## amorphous Si0.9Ca0.1O1.9 on 4H-SiC
r2SCAN meta-GGA results
remark: a learned potential made the glass
insulator density: 2.31 g/cm³
insulator's optical permittivity: 2.21

## Sr2ScBi2 (space group Ibam)
r²SCAN+rVV10 results
electron effective mass: 0.36 m_e

## Zr3PdCu2Al3 (space group P-62m)
r2SCAN meta-GGA results
quadrupole coupling size (Pd): 82.2 MHz
highest NQR line (Pd): 24.6 MHz
field gradient Vzz (Cu): -3.00 ×10²¹ V/m²
field gradient's asymmetry (Cu): 0.00
quadrupole coupling size (Cu): 16.0 MHz
highest NQR line (Cu): 7.98 MHz

## Mg8IrPd2 (space group Immm)
r2SCAN meta-GGA results
elastic constant (C11): 111 GPa
elastic constant (C12): 58.4 GPa
elastic constant (C13): 60.1 GPa
elastic constant (C22): 95.0 GPa
elastic constant (C23): 63.7 GPa
elastic constant (C33): 95.1 GPa

## La2ScNi9 (space group R-3m)
r2SCAN meta-GGA results
magnetic moment: 0.0 μB/atom

## HfZrO4 (space group Pc), Ga on Hf's site next to Mg on Hf's site, an ordered alloy
PBE0 results
remark: some electrons of Ga_Hf–Mg_Hf(-5) may be the host's own; Ga_Hf–Mg_Hf(-5) may not be converged; the host may rearrange around Ga_Hf–Mg_Hf(-5)
transition level above valence band (-3/-5): 5.91 eV

## tetragonal Sr4As2O (001)/tetragonal MgGeAs2 (110)
r²SCAN+rVV10 results
work of separation: 0.80 J/m²
shortest distance across: 2.33 Å
interface dipole: -1.45 eV

## FeGeMoO6 (space group P4_2nm)
r²SCAN+U results
elastic constant (C11): 321 GPa
elastic constant (C12): 199 GPa
elastic constant (C13): 175 GPa
elastic constant (C33): 436 GPa
elastic constant (C44): 128 GPa
elastic constant (C66): 219 GPa

## SnV4Te8 (space group F-43m)
HSE06 hybrid DFT results
theoretical band gap: 0.0 eV

## NiSi3P4 (space group Pmc2_1)
r2SCAN meta-GGA results
volume: 17 Å³/atom
observed: NiSi3P4 (I-42m): volume = 17.22 Å³/atom (diffraction)

## B20-type MnGe
r2SCAN meta-GGA results
vibrational free energy (50 K): 30 meV/atom
vibrational free energy (100 K): 27 meV/atom
vibrational free energy (200 K): 9 meV/atom
vibrational free energy (298 K): -20 meV/atom
vibrational free energy (600 K): -153 meV/atom
vibrational free energy (1000 K): -388 meV/atom

## Ge0.46875Si0.53125/Ge heterojunction grown on Si0.21875Ge0.78125(001)
HSE06+SOC results
electron barrier from the first layer into the second: 0.333 eV
hole barrier from the first layer into the second: -0.415 eV
theoretical first layer's gap: 0.790 eV
theoretical second layer's gap: 0.708 eV